Computed values

With r2SCAN, we obtain for the (107) surface of TaMn2Fe6 [I41/amd] a surface energy γ of 2.4 J m-2.

Calculations on Cr2TaSe6 [C2/m] with r2SCAN+rVV10 yield a magnitude of the Ta quadrupole coupling constant of 1147 MHz and a highest NQR transition frequency for Ta of 238 MHz.

Calculations on Al_C in rhombohedral Al4C3 [R-3m] (position 3a, x/a = 0, y/b = 0, z/c = 0) with r2SCAN with HSE06 band edges (remark: further charges may be stable) yield a no-phonon line energy for hole trapping by the defect in charge state -1 of 1.13 eV, a relaxation energy E_rel (hole capture, initial charge -1) of 0.51 eV, an avg. phonon energy (h⁺ capture at q = -1) of 56 meV, a lower limit of the Huang-Rhys parameter for hole capture at q = -1 of 9.1, a classical barrier height E_b for nonradiative h⁺ capture at q = -1 of 0.19 eV and an E_em (radiative h⁺ capture, initial charge -1) of 0.62 eV.

Calculations on FeCoAl2 [P4/mmm] with r2SCAN yield a ρλ along the worst axis of 13.2 ×10⁻¹⁶ Ω m² and a spin polarization of the current of -18 %.

With HSE06, we obtain for Sr5SiSb2 [Pnma] a calculated direct band gap of 0.93 eV, a calculated E_g^SOC of 0.89 eV and a calculated smallest direct gap including spin–orbit coupling (SOC) of 0.89 eV.

Calculations on ZrPtRuZn [F-43m] with MS-B86bl yield an electronic DOS in a window of about ±0.2 eV centered on the Fermi energy of 0.115 states/eV per atom.

With r2SCAN+rVV10, we obtain for InSnTe3 [C2/m] a Te 5s orbital occupancy per atom of 1.8, a centroid of the occupied Te 5s PDOS (E_F = 0) of -10.88 eV, a Te 5p orbital occupancy per atom of 4.3 and a centroid of the occupied Te 5p PDOS (E_F = 0) of -2.32 eV.

With r2SCAN, we obtain for Li3Cr3GeO8 [R-3m] a site-averaged Cr spin moment (incl. induced contributions) of 2.93 Bohr magnetons.

With r2SCAN + SOC, we obtain for CsPdCl3 [Ibam] (remark: The undoped crystal's own electrons and holes change the coefficient by 10 μV/K or more up to 10¹⁸ per cm³ at 900 K, and the second set's often at heavier doping and lower temperature too. Those values hang on the gap, and on giving electrons and holes the same relaxation time. r2SCAN usually makes a gap too narrow. HSE06 gives these bands a gap of 3.05 eV; The holes are so heavy that they may hop rather than move in bands, which the calculation assumes) a Seebeck coefficient at zero doping and T = 900 K of -706 uV/K.

Calculations on Y3Rh2Au [P4/mmm] with r2SCAN yield an average Bader charge of Y of 1.65 e, an average Bader charge of Rh of -1.71 e and an average Bader charge of Au of -1.51 e.

With HSE06, we obtain for Sn_Ir in CuIrS2 [P21/m] (1 out of 8) (remark: doubtful: it includes the strain energy of another functional's geometry) a ΔE_sub of 1.3 eV.

With r2SCAN, we obtain for Y2CuAuO4 [P-6m2] (remark: signs depend on the cell's orientation) an ionic contribution to the Pockels coefficient r22 of -0.03 pm/V.

With r2SCAN+U+rVV10, we obtain for CsMo3Br3Cl4 [P-31c] an incompressibility of 15 GPa.

With mBEEF, we obtain for Co2TaAl [P4/mmm] (cell parameters taken from Ti2TaAl) an electronic DOS in a window of about ±0.2 eV centered on the Fermi energy of 0.461 states/eV per atom, a Fermi velocity averaged over the Fermi surface of 3.596 10⁵ m/s, a spin polarisation near the Fermi level of 27.70 % and a largest single-site spin moment (m_max) of 1.463 Bohr magnetons. In the lab, unstrained Co2TaAl (Fm-3m) shows an ordered moment of 0.75 μB (for Co).

Calculations on MgWRh6 [P4/mmm] with r2SCAN yield a PDOS(E_F) of tungsten 5d orbitals per eV per atom of W of 0.63 and a PDOS(E_F) of rhodium 4d orbitals per eV per atom of Rh of 0.80.

With r2SCAN, we obtain for PbGe3Se2Te2 [Cm] a lowest optical-branch frequency at the BZ center (negative for an imaginary mode) of 47.28 cm-1.